Formula, Symmetry, Case, Theory, Remark, Computed energy band gap [eV], expt.
Hg3BeS4, #38, -, LDA, doubtful: the gap is so narrow that the bands may be crossed or inverted, 0.1, -
rock-salt GaTe, -, applied [001]–[110] shear of +2.25%, HISS, -, 0.0, unstrained GaTe (C2/m): band gap 1.66 eV (298 K)
BaMgF4, Cmc21, -, an optimally tuned hybrid with spin-orbit coupling, -, 12.4, optical gap 9.5 eV (absorption onset from transmission and excitation spectra)
Tl2AgCrI6, #146, -, r2SCAN+U+rVV10, -, 0.9, -
YPd3Pt2, #166, -, r²SCAN, -, 0.0, -
BaNb(PO4)2, #12, -, HSE, -, 2.3, -
NaCaTiCl6, #15, -, r2SCAN+U+rVV10, -, 1.7, -
RbNaCu2F6, #123, -, HSE, -, 1.9, -